When hexagonal Li2O2 (space group P63/mmc) is calculated with G0W0 with the Bethe-Salpeter equation (from r2SCAN), the calculated optical band gap (G0W0-BSE) is 4.18 eV and the G0W0-BSE energy of the first direct exciton is 4.18 eV. As measured, Li2O2 (P63/mmc) has an optical gap of 3.0 eV (powder, 295 K, UV/Vis diffuse reflectance).
When BaO$_3$ (space group Aea2) is calculated with G0W0 with the Bethe-Salpeter equation (from r2SCAN), the calculated optical band gap (G0W0-BSE) is 3.87 eV, the G0W0-BSE energy of the first direct exciton is 3.87 eV and the calculated exciton binding energy included in the optical gap is 1.85 eV.